First-principles data

According to r2SCAN+U shifted to the HSE06 gap, calcium manganese germanium garnet [I4₁/a, No. 88] has a refractive index at 589 nm (E ⊥ c) of 1.97 and a refractive index at 589 nm for light polarized along c of 1.96.
According to r²SCAN, Al₈Pd₄Sr [I4/mmm, No. 139] has a resistivity × MFP, worst axis of 23.4 ×10⁻¹⁶ Ω m².
According to r²SCAN, Sn₂Rh₂La [P4/nmm, No. 129] has a resistivity ρ at 300 K of 42.0 μΩ-cm.
At the HSE level, a Se monovacancy in Mg₂OSe [Pmmn, No. 59] (remark: further charges may be stable) shows a (+2/+1) CTL above the VBM of 1.72 eV, a (+2/+1) CTL below the CBM of 1.85 eV, a (+1/0) CTL above the VBM of 2.24 eV, a (+1/0) CTL below the CBM of 1.33 eV, a (0/−2) CTL above the VBM of 3.46 eV and a (0/−2) CTL below the CBM of 0.11 eV.
At the HSE06 with spin–orbit coupling level, electron carriers in Ca₂Ba₂Sb₂O [I4/mmm, No. 139] shows a thermopower S with 1e+18 carriers/cm³ at 600 K of -418 μV K⁻¹, a thermopower S with 1e+19 carriers/cm³ at 600 K of -228 μV K⁻¹ and a thermopower S with 1e+20 carriers/cm³ at 600 K of -83 μV K⁻¹.
At the r2SCAN+U and HSE06 level, low-temperature 2H-barium manganite shows an ε(0) of 23.4.
At the r²SCAN level, Na₂KBO₃ [Pmmn, No. 59] (at a temperature of 300 K) shows a heat-carrier mean free path (median) of 7.3 nm, a median phonon group velocity (heat-carrying modes) of 2.8 km/s and a κ-weighted median phonon relaxation time of 2.3 ps.
According to r²SCAN, SnHf₃Ba₄O₁₂ [P4/mmm, No. 123] (remark: doubtful: two programs disagree under PBEsol) has an ε(0) of 30.5.
At the r²SCAN level, Rh₂Sr₈P [C2/m, No. 12] shows a minimum strontium–phosphorus bond distance d_min of 2.96 angstrom and a minimum strontium–rhodium bond distance d_min of 2.99 angstrom.
According to r2SCAN+rVV10, the CuZn(110)/NbB(010) (CrB structure) interface has an ideal work of separation of 3.54 J/m2, an adhesion work (no more than twice the surface energy of the metal) of 3.23 J/m2, an equilibrium contact angle of 0 deg and an interfacial separation of 2.16 angstrom.
At the r2SCAN+U+rVV10 level, Cu₂K₃Br₂Cl₅ [I4/mmm, No. 139] shows a formation enthalpy of -1.40 eV atom⁻¹.
According to r²SCAN, Gd₄CaO₇ [P1̄, No. 2] has a density of 7.23 g/cc, an E_hull (compound itself excluded from the hull) of 38 meV atom⁻¹ and a cohesive energy of 6.77 eV atom⁻¹.
According to HSE06 with spin–orbit coupling, CdCu₂GeTeS₃ [Cm, No. 8] has a thermoelectric power of the undoped crystal at 600 K with density-of-states scattering of -970 μV K⁻¹ and a thermoelectric power of the undoped crystal at 900 K with density-of-states scattering of -639 μV K⁻¹.
At the r²SCAN level, B2 AuYb (remark: metallic, and in good metals electrons carry most of the heat) shows a Pugh's ductility index (B/G) of 2.56, a compressional wave velocity of 2.88 km/s, a shear-wave speed c_s of 1.46 km/s, an average acoustic velocity of 1.63 km/s, a Debye temperature (Θ_D) of 172 K and a κ_ph,min of 0.40 W/m-K.
According to r2SCAN with HSE06 band edges, an In dopant on a Cd site in GaCdON [Pca2₁, No. 29] (chemical potential limit: equilibrium with host decomposition phases) has a formation energy E_f of the defect with charge +1 for a Fermi level at the top of the valence band of -1.60 eV and a formation energy E_f of the defect with charge 0 for a Fermi level at the top of the valence band of 0.04 eV.
According to r²SCAN, CuIr₂Ti₃ [Cmmm, No. 65] has a ratio of absorption cross-section to particle volume for a small sphere suspended in water at wavelengths of 400 to 700 nm of 12 μm²/μm³ and a ratio of absorption cross-section to particle volume for a small sphere suspended in water at wavelengths of 700 to 1350 nm of 4.0 μm²/μm³.
At the GGA-PBEsol level, Ti3GaC [Cmcm] (-0.8% uniaxial strain along [001]) shows a lowest zone-center optical phonon frequency (negative if imaginary) of 138.0 cm⁻¹.
At the r²SCAN level, ZrSc₂Te₄ [Cmmm, No. 65] shows a volume per atom of 28.2 Å³/atom.
According to r2SCAN+rVV10, C18H20Br2N4O6 [P-1] has an EFG V_zz (Br) of 76.1 ×10²¹ V/m², a Br-site field-gradient asymmetry parameter of 0.09, an absolute value of eQV_zz/h at the bromine nucleus of 568 MHz and a maximum bromine nuclear quadrupole resonance (NQR) frequency of 285 MHz.
At the r²SCAN level, Fe₃V₂Si [P6₃/mmc, No. 194] shows an EFG V_zz (V) of -0.98 ×10²¹ V/m², a V-site field-gradient asymmetry parameter of 0.00, an absolute value of eQV_zz/h at the vanadium nucleus of 1.23 MHz, a maximum vanadium nuclear quadrupole resonance (NQR) frequency of 0.264 MHz, an EFG V_zz (Fe) of -5.11 ×10²¹ V/m² and a Fe-site field-gradient asymmetry parameter of 0.14.
According to r²SCAN, strontium metavanadate [C2/m, No. 12] (+2.4% biaxial strain parallel to (010)) has a volume per atom of 13.7 Å³/atom. When unstrained SrV2O6 (Pnma) is measured, the volume is 12.49 Å³/atom (diffraction).
According to r²SCAN, AuPd₇Se₂ [I4/mmm, No. 139] has an average Bader charge of Pd of 0.06 e, an average Bader charge of Au of -0.18 e and an average Bader charge of Se of -0.12 e.
At the r2SCAN+U level, RuCe₆Br₁₀ [P1̄, No. 2] shows a theoretical minimum direct band gap of 0.40 eV.
At the r2SCAN+rVV10 level, Ga₂RaSiSe₆ [P1, No. 1] shows a formation enthalpy of -1.05 eV atom⁻¹.